Crystal & Symmetry & Case & Functional & Remark & Result & expt. \\
\hline
In$_{2}$Se$_{5}$ & No. 87 & - & r2SCAN+rVV10 & - & ΔE(VB1–VB2) 0.11 eV & - \\
Zr$_{6}$CoPd$_{2}$ & No. 189 & - & r²SCAN & - & electric field gradient V$_{zz}$ at Co 5.81 ×10²¹ V/m²; electric field gradient asymmetry η at the cobalt nucleus 0.00; Co quadrupolar coupling constant C$_{Q}$ (absolute value) 59.0 MHz; highest Co NQR frequency 12.7 MHz; electric field gradient V$_{zz}$ at Pd 6.30 ×10²¹ V/m²; electric field gradient asymmetry η at the palladium nucleus 0.00 & - \\
AgIr(SO$_{4}$)$_{2}$ & No. 12 & vacancy on the iridium sublattice (V$_\text{Ir}$) & r2SCAN with HSE06 band edges & further charges may be stable & PL FWHM (300 K, electron capture, initial charge -2) 0.58 eV & - \\
HfPt2Si2 & I4/mmm & - & HSE & - & minimum optical phonon frequency ω$_{min}$ at the Γ point (imaginary modes negative) -69.79 cm-1 & - \\
TiFe$_{6}$Ge & No. 123 & - & r²SCAN & - & Re(ε) at 633 nm -0.08; imaginary permittivity ε″ at 633 nm 19 & - \\
YScInN3 & P3m1 & -2.25% biaxial strain in the (10-10) plane, other dimensions held & GGA-PBEsol & - & calculated smallest valence-to-conduction band gap at the same k-point 1.891 eV & - \\
Ti5GaAl4 & P4/mmm & - & r²SCAN & - & intraband plasma frequency 4.80 eV; root-mean-square Fermi velocity 4.30 ×10⁵ m/s; product of electrical resistivity ρ and carrier mean free path λ 9.73 ×10⁻¹⁶ Ω m²; ħω_p,min 4.16 eV; ħω_p (max) 5.09 eV; product of resistivity and electron mean free path along the most favourable axis 8.43 ×10⁻¹⁶ Ω m² & - \\
Mo$_{8}$Ni & No. 139 & fixed V$_{8}$Ni cell & r2SCAN+rVV10 & - & density of electronic states g(E) within roughly 0.2 eV on either side of the Fermi level 0.864 states/eV per atom & - \\
NbMo$_{7}$ & No. 123 & vanadium-for-molybdenum substitution (site 1 of 4), 1 of 28 replaced & GAM & doubtful: it includes the strain energy of another functional's geometry & ΔE$_{sub}$ -0.24 eV & - \\
Lu$_{3}$Ga$_{2}$Al$_{3}$O$_{12}$ garnet & - & - & r2SCANh & - & average volume per atom 10.8 Å³/atom & - \\
V$_{5}$Ni & No. 65 & fixed V$_{5}$Pt cell & r²SCAN & - & minimum optical phonon frequency ω$_{min}$ at the Γ point (imaginary modes negative) 131.2 cm-1 & - \\
BaHf$_{2}$O$_{5}$ & No. 12 & manganese-for-hafnium substitution (Mn$_\text{Hf}$), lattice site 4i, frac. coords [0.46, 0, 0.29] & r2SCAN with HSE06 band edges & further charges may be stable & no. of unpaired e⁻ (charge +2) 1; no. of unpaired e⁻ (charge 0) 3; no. of unpaired e⁻ (charge -1) 4; no. of unpaired e⁻ (charge -2) 5 & - \\
Mg$_{5}$Hf & No. 123 & - & r²SCAN & - & number of electrons in occupied 5d states per Hf atom 3.6; occupied Hf 5d band center relative to the Fermi level -1.21 eV & - \\
SiC3 & P63mc & - & HSE & - & calculated E$_{g}$ 1.54 eV & - \\
C$_{2}$ZnN$_{2}$ & No. 122 & pressure: 4 GPa & HSE06+BSE & - & lowest direct exciton binding energy 1.763 eV; n(589 nm) with excitonic effects 1.746 & C2ZnN2 (Pn-3m) at ambient pressure: refractive index 1.47 (powder, at 589 nm, grain immersion in white light) \\
LiAlGe & No. 216 & aluminum-on-germanium antisite (Al$_\text{Ge}$), in the growth regime where the defect forms most readily & r2SCAN with HSE06 band edges & - & midgap formation energy 0.75 eV & - \\